DFT results

| Compound | Space group | System | expt. | Theory | Volume [Å^3/atom] |
|---|---|---|---|---|---|
| Al8N4AsP3 | Cm | - | - | DFT (PBEsol) | 14.8 |
| PrRbSe₂ | R-3m, #166 | +2.4% (10-10) biaxial strain | unstrained PrRbSe2 (R-3m): volume = 32.34 Å³/atom (153 K, diffraction) | DFT (PBEsol) | 32.5 |
| ZrPt3Ge2Si2 | Pm | - | - | MACE-MPA-0 (machine-learned potential) | 17.4 |
| Ge₂SSe | I4₁/amd, #141 | - | - | DFT (r2SCAN) | 20.9 |
| ScCrO4 | I41/amd | - | - | r2SCAN+U | 11.6 |
| BeHgTe₂ | P-4m2, #115 | - | - | r2SCAN+rVV10 | 28.1 |
| InMnCsCl₄ | P2₁/m, #11 | - | - | r2SCAN+U+rVV10 | 30.5 |
| CrAlGeO₆ | P4₂nm, #102 | - | - | r2SCAN+U | 9.2 |
| NiAs2O6 | P-31m | - | - | r2SCAN+U | 9.8 |
| TaNbMo2S7Se | Cm | - | - | rev-vdW-DF2 | 18.9 |
| InPd₂Te | P-6m2, #187 | - | - | OFR2 | 20.3 |
| SrAg4Sn | F-43m | - | - | DFT (r2SCAN) | 21.5 |
| GaCo₄Nb | F-43m, #216 | - | - | DFT (r2SCAN) | 12.5 |
| CuCaBaGe₃ | Fmmm, #69 | - | - | DFT (r2SCAN) | 24.3 |
| ZnCo₂Ge | Cmmm, #65 | - | - | MACE-MPA-0 (machine-learned potential) | 11.9 |
| Ga₂Sc | Imma, #74 | - | volume = 18.06 Å³/atom (diffraction) | DFT (r2SCAN) | 17.7 |
| GaInAu₂Pt₄ | P4/mmm, #123 | - | - | BEEF-vdW | 17.0 |
| PtZnNa₂O₄ | P2/c, #13 | - | - | DFT (r2SCAN) | 10.9 |
| Ba₃In₂H₆P₆O₁₈ | R-3, #148 | - | volume = 13.95 Å³/atom (293 K, diffraction) | DFT (r2SCAN) | 14.2 |
| Pd₆Mn₂B | P4/mmm, #123 | - | - | DFT (r2SCAN) | 14.4 |
| ZnIr₂Ti₃ | P-3m1, #164 | - | - | DFT (r2SCAN) | 15.2 |
| Ga₂Co₃V₃ | R3m, #160 | - | - | DFT (r2SCAN) | 12.3 |
| Tc₂Pb₅O₁₂ | C2/c, #15 | - | - | DFT (r2SCAN) | 20.4 |
| V₃IrO₉ | C2/c, #15 | - | - | DFT (r2SCAN) | 15.4 |
| In₂PdNiPt₂Y₂ | P3m1, #156 | SL with (m, n) = (2, 2) | - | DFT (PBEsol) | 19.1 |
| Mn₃Co₂O₈ | Pmn2₁, #31 | - | volume = 10.16 Å³/atom (diffraction) | r2SCAN+U | 10.1 |
| Bi₈Se₅S | C2/m, #12 | - | - | rev-vdW-DF2 | 30.3 |
| FeLaO₃ | Pm-3m, #221 | - | FeLaO3 (Pnma): volume = 12.10 Å³/atom (50 K, diffraction) | DFT (PBEsol) | 11.0 |
| IrMn₂ | Pnma, #62 | - | - | DFT (r2SCAN) | 14.1 |
| CrCuTeO₆ | P4₂nm, #102 | - | - | r2SCAN+U | 10.3 |
| LiRbSe | P4/nmm, #129 | - | - | DFT (LDA) | 24.5 |
| TaK₂RbTe₄ | I-42m, #121 | - | - | r2SCAN+rVV10 | 39.1 |